Simulation summary

When CsLaCdTe3 (Cmcm) is measured, the volume is 39.28 Å³/atom (293 K, diffraction). With r²SCAN+rVV10, we obtain for CsLaCdTe$_3$ (Cmcm) an average volume per atom of 39.3 Å³/atom.
With DFT (r2SCAN), we obtain for HoNiBi (F$\bar{4}$3m) (at T = 600 K) a median mean free path (MFP) of heat-conducting phonons of 17 nm, a median heat-carrier speed of 2.1 km/s and a thermal-conductivity-weighted median phonon lifetime of 7.7 ps.
In experiments on KEuGeS4 (P21), the band gap is 1.71 eV (monoclinic). Calculations on KEuGeS$_4$ (P2$_1$) with HSE06+D3 yield a calculated E$_g$ of 0.97 eV.
With DFT (r2SCAN), we obtain for Be$_3$SiB$_2$ (I$\bar{4}$2d) an average volume per atom of 8.6 Å³/atom.